When orthorhombic CdC2H3PO3·H2O in Pmn21 is calculated with r2SCAN+rVV10, the isochoric heat capacity (50 K) is 38 J/(mol K), the isochoric heat capacity (100 K) is 79 J/(mol K), the isochoric heat capacity (200 K) is 130 J/(mol K), the isochoric heat capacity (298 K) is 166 J/(mol K), the isochoric heat capacity (600 K) is 230 J/(mol K) and the isochoric heat capacity (1000 K) is 266 J/(mol K).
We ran DFT (r2SCAN) on monoclinic CsLi2(OH)3 in P21/m and found that its isochoric heat capacity (50 K) is 31.5 J/(mol K), its isochoric heat capacity (100 K) is 65.7 J/(mol K), its isochoric heat capacity (200 K) is 117.9 J/(mol K), its isochoric heat capacity (298 K) is 148.5 J/(mol K), its isochoric heat capacity (600 K) is 183.6 J/(mol K) and its isochoric heat capacity (1000 K) is 196.2 J/(mol K).
We ran DFT (r2SCAN) on CCTO (CaCu3Ti4O12) and found that its isochoric heat capacity (50 K) is 40 J/(mol K), its isochoric heat capacity (100 K) is 140 J/(mol K), its isochoric heat capacity (200 K) is 302 J/(mol K), its isochoric heat capacity (298 K) is 384 J/(mol K), its isochoric heat capacity (600 K) is 464 J/(mol K) and its isochoric heat capacity (1000 K) is 486 J/(mol K).
We ran PBEsol+DMFT on MnFe3N4 in Amm2 and found that its electronic heat capacity coefficient γ is 29.832 mJ/(mol K²).
We ran DFT (r2SCAN) on tetragonal SrIrIn6 in P4/mmm and found that its energy above hull is 23 meV/atom, its cohesive energy is 3.28 eV/atom, its states at Fermi level is 0.32 per eV per atom, its unenhanced Sommerfeld coefficient is 6.08 mJ/(mol K²), its density is 7.84 g/cm³ and its formation energy with spin-orbit coupling is -0.365 eV/atom.
We ran r2SCAN+rVV10 on Sn4As3 in R-3m and found that its isochoric heat capacity (50 K) is 86.1 J/(mol K), its isochoric heat capacity (100 K) is 140.7 J/(mol K), its isochoric heat capacity (200 K) is 165.2 J/(mol K), its isochoric heat capacity (298 K) is 170.1 J/(mol K), its isochoric heat capacity (600 K) is 173.6 J/(mol K) and its isochoric heat capacity (1000 K) is 174.3 J/(mol K).
When hexagonal Dy3FeGaS7 in P63 is calculated with DFT (r2SCAN), the isochoric heat capacity (50 K) is 78 J/(mol K), the isochoric heat capacity (100 K) is 168 J/(mol K), the isochoric heat capacity (200 K) is 248 J/(mol K), the isochoric heat capacity (298 K) is 275 J/(mol K), the isochoric heat capacity (600 K) is 293 J/(mol K) and the isochoric heat capacity (1000 K) is 296 J/(mol K).
We ran DFT (r2SCAN) on trigonal TiNb2Al9 in P-3m1 and found that its mean linear thermal expansion coefficient at 300 K is 10.44 10⁻⁶/K, its mean Grüneisen parameter at 300 K is 1.686, its heat capacity at constant pressure at 300 K is 272.4 J/(mol K) and its entropy at 298.15 K is 282.5 J/(mol K).
When CaC6 in R-3m is calculated with DFT (r2SCAN), the vibrational entropy (50 K) is 4.9 J/(mol K), the vibrational entropy (100 K) is 16.8 J/(mol K), the vibrational entropy (200 K) is 45.5 J/(mol K), the vibrational entropy (298 K) is 73.5 J/(mol K), the vibrational entropy (600 K) is 147.7 J/(mol K) and the vibrational entropy (1000 K) is 220.5 J/(mol K).
We ran r2SCAN, harmonic on 9R-BaSiO3 (element: Si) and found that its ratio of the lowest phonon gap's upper edge to its lower (1 if there is no gap) by r2SCAN is 1, its zero-point energy by r2SCAN is 73.4 meV per atom, its vibrational entropy at 298 K by r2SCAN is 88.5 J/(mol K), its mean frequency of Si's vibrations by r2SCAN is 455 cm⁻¹, its mean force constant of Si by r2SCAN is 408 N/m and its root-mean-square displacement of Si along one axis at 0 K by r2SCAN is 0.0415 Å. In experiments on BaSiO3 (P212121), the standard entropy is 109.6 J/(mol K) (298 K, tabulated standard value).
When double perovskite La2MgSnO6 is calculated with DFT (r2SCAN), the vibrational entropy (50 K) is 14 J/(mol K), the vibrational entropy (100 K) is 54 J/(mol K), the vibrational entropy (200 K) is 141 J/(mol K), the vibrational entropy (298 K) is 213 J/(mol K), the vibrational entropy (600 K) is 368 J/(mol K) and the vibrational entropy (1000 K) is 490 J/(mol K).
We ran DFT (r2SCAN) on trigonal K2PtF6 in P-3m1 and found that its isochoric heat capacity (50 K) is 58.5 J/(mol K), its isochoric heat capacity (100 K) is 115.2 J/(mol K), its isochoric heat capacity (200 K) is 167.4 J/(mol K), its isochoric heat capacity (298 K) is 191.7 J/(mol K), its isochoric heat capacity (600 K) is 214.2 J/(mol K) and its isochoric heat capacity (1000 K) is 220.5 J/(mol K).
We ran DFT (r2SCAN) on monoclinic TlIn3S5 in C2/m and found that its vibrational entropy (50 K) is 63.0 J/(mol K), its vibrational entropy (100 K) is 137.7 J/(mol K), its vibrational entropy (200 K) is 254.7 J/(mol K), its vibrational entropy (298 K) is 335.7 J/(mol K), its vibrational entropy (600 K) is 486.9 J/(mol K) and its vibrational entropy (1000 K) is 600.3 J/(mol K).
When non-crystalline C58H42 (1.944 g/cm3) is calculated with r2SCAN+rVV10 (remark: a learned potential made the glass; the glass is under strong stress), the vibrational entropy at 300 K is 0.610 k_B per atom and the zero-point energy is 230 meV/atom.
We ran DFT (r2SCAN) on ScAu4Zn3 in P4/mmm and found that its energy above hull is 50 meV/atom, its cohesive energy is 3.18 eV/atom, its states at Fermi level is 0.33 per eV per atom, its unenhanced Sommerfeld coefficient is 6.16 mJ/(mol K²), its density is 12.89 g/cm³ and its formation energy with spin-orbit coupling is -0.420 eV/atom.
When Ca2Tl2N in P-3m1 is calculated with DFT (r2SCAN), the energy above hull is 0.0 meV/atom, the cohesive energy is 3.30 eV/atom, the states at Fermi level is 0.30 per eV per atom, the unenhanced Sommerfeld coefficient is 3.50 mJ/(mol K²), the density is 7.07 g/cm³ and the formation energy with spin-orbit coupling is -0.704 eV/atom.